{"formula": "MnW2O7", "sg": "R-3", "xc": "DFT-PBE", "ΔHf [eV/atom]": -2.01}
{"formula": "IBr", "sg": "No. 63", "xc": "r2SCAN+D4", "static k value": 16.3}
{"formula": "thoreaulite (SnTa2O6)", "case": "gap: G0W0, wavelength: 589, thickness: 500", "xc": "an independent-particle absorption spectrum (r2SCAN+rVV10, shifted to G0W0's gap)", "theoretical energy of the absorption threshold above the fundamental gap [eV]": 0.10, "refractive index at 589 nm": 2.31, "Δn at 589 nm": 0.158, "observed": "refractive index = 2.418 (at 589 nm, middle principal value)"}
{"formula": "Ti2VCN2", "sg": "No. 139", "xc": "DFT-PBEsol", "lowest zone-centre optic mode frequency (negative when imaginary) [1/cm]": 227.7, "ab-plane electron-phonon resistivity at room temperature [μΩ-cm]": 18.62, "ρph(300 K) along c [μΩ-cm]": 65.36, "electron-phonon interaction constant lambda": 0.631, "electronic mean free path at room temperature [nm]": 3.780}
{"formula": "TlInS2-III", "sg": "No. 194", "xc": "DFT-PBEsol", "ΔHf [eV/atom]": -0.54}
{"formula": "intermetallic MnPdCo2", "sg": "No. 99", "xc": "PET-OMat-S (machine-learned potential)", "volume [A^3/atom]": 12.6}
{"formula": "uranium titanium tantalum nitride U2TiTaN6", "sg": "No. 12", "xc": "DFT-r2SCAN", "mass density [g cm⁻³]": 11.30, "atomisation energy per atom [eV/atom]": 6.75, "D(EF) [per eV per atom]": 0.36}
{"formula": "LiCuNiF6", "sg": "R-3", "xc": "r2SCAN+rVV10", "mass density [g cm⁻³]": 4.27, "atomisation energy per atom [eV/atom]": 4.02}
{"formula": "cubic AlP", "case": "under uniaxial strain of +0.8% in the [001] direction", "xc": "DFT-PBEsol", "theoretical lowest direct bandgap [eV]": 3.094, "observed": "unstrained AlP (F-43m): smallest direct gap = 3.62 eV"}
{"formula": "Dy2CCl2", "sg": "No. 164", "xc": "DFT-HSE06", "remark": "4f levels left out", "theoretical direct band gap [eV]": 1.56}
{"formula": "hafnium cobalt germanide HfCoGe", "sg": "No. 62", "case": "ISPIN = 1", "xc": "DFT-r2SCAN", "bulk elastic modulus [GPa]": 178}
{"formula": "sodium silver oxide NaAgO", "sg": "No. 67", "xc": "DFT-r2SCAN", "total magnetic moment per atom [μ_B/atom]": 0.00}
{"formula": "Cs2CaOsO6", "sg": "Fm-3m", "xc": "DFT-PBE", "mass density [g cm⁻³]": 6.06, "ΔE vs. competing phases [meV per atom]": -36, "atomisation energy per atom [eV/atom]": 4.73}
{"formula": "HP-Bi2O3", "case": "compare: structure", "xc": "PBE against the same structure", "E_PBE − E_PBE(lower structure in the trial's report) [meV per atom]": 44}
{"formula": "NaInO2", "sg": "R-3m", "case": "-2.25% uniaxial strain along [0001], other dimensions held", "xc": "PBE+D4", "strain energy Es [meV per atom]": 3.267, "tension-positive uniaxial stress [GPa]": -3.333}
{"formula": "WTaGe2Si2", "sg": "No. 99", "xc": "DFT-r2SCAN", "lowest zone-centre optic mode frequency (negative when imaginary) [1/cm]": 129.4}
{"formula": "Ba2ZrN2Cl2", "sg": "No. 139", "xc": "r2SCAN, of the electrons alone", "birefringence Δn": 0.549, "index of refraction": 2.404}
{"formula": "indium aluminum antimonide In2AlSb3", "sg": "No. 156", "xc": "DFT-PBEsol", "bulk elastic modulus [GPa]": 46}
{"formula": "cesium nickel silver oxide Cs4NiAg2O2", "sg": "No. 139", "xc": "DFT-PBE", "mass density [g cm⁻³]": 3.97, "ΔE vs. competing phases [meV per atom]": 86, "atomisation energy per atom [eV/atom]": 2.68}
{"formula": "yttrium niobium oxide YNbO4", "sg": "No. 13", "case": "gap: HSE06, wavelength: 589, thickness: 500", "xc": "DFT-r2SCAN", "theoretical Kane energy EP of the lowest direct interband transition [eV]": 0.04}
{"formula": "VIrGe", "sg": "Pnma", "xc": "DFT-r2SCAN", "mass density [g cm⁻³]": 11.72, "atomisation energy per atom [eV/atom]": 5.70, "D(EF) [per eV per atom]": 0.09}
{"formula": "BaHg(CO3)2", "sg": "No. 14", "xc": "DFT-r2SCAN", "ΔE vs. competing phases [meV per atom]": 1}
{"formula": "BP", "case": "sulfur on the phosphorus site in a sheet, 1-in-16 replacement", "xc": "DFT-r2SCAN", "largest on-site spin moment [μ_B]": 0.067}
{"formula": "InGeS", "sg": "No. 166", "xc": "DFT-HSE06", "theoretical direct band gap [eV]": 1.05}
{"formula": "NiGa5", "sg": "I4/mcm", "xc": "DFT-r2SCAN", "mass density [g cm⁻³]": 7.16, "atomisation energy per atom [eV/atom]": 3.29, "D(EF) [per eV per atom]": 0.21}
{"formula": "tungsten molybdenum sulfide WMo2S6", "sg": "No. 8", "xc": "PBE+rVV10L", "theoretical Eg [eV]": 0.81}
{"formula": "potassium lanthanum sulfide KLaS4", "sg": "No. 122", "xc": "DFT-r2SCAN", "ΔHf [eV/atom]": -1.43}
{"formula": "intermetallic Sc2MgIn", "sg": "No. 225", "xc": "DFT-r2SCAN", "maximum local magnetic moment [μ_B]": 0.24, "volume magnetization μ0M [T]": 0.00, "magnitude of the spin polarisation of the Fermi-level density of states [%]": 0.0, "energy change from FM to the most stable non-FM ordering [meV per magnetic atom]": -6}
{"formula": "3C-SiC", "case": "under uniaxial strain of +1.6% in the [110] direction", "xc": "rSCAN", "mh* (harmonic average over directions) [m0]": 0.478, "strain energy Es [meV per atom]": 3.907, "tension-positive uniaxial stress [GPa]": 7.581, "observed": "unstrained SiC (3C, F-43m): hole mass = 0.45 m_e"}
{"formula": "AuCd", "sg": "P6/mmm", "xc": "DFT-r2SCAN", "total magnetic moment per atom [μ_B/atom]": 0.00}
{"formula": "Cs2SiF6", "sg": "No. 225", "xc": "DFT (LDA)", "volume [A^3/atom]": 17.5, "observed": "volume = 19.52 Å³/atom (diffraction)"}
{"formula": "B2NAs", "sg": "No. 115", "case": "-2% isotropic strain within the (001) plane", "xc": "r2SCAN+rVV10", "remark": "doubtful: the gap is so narrow that the bands may be crossed or inverted", "theoretical lowest direct bandgap [eV]": 0.057}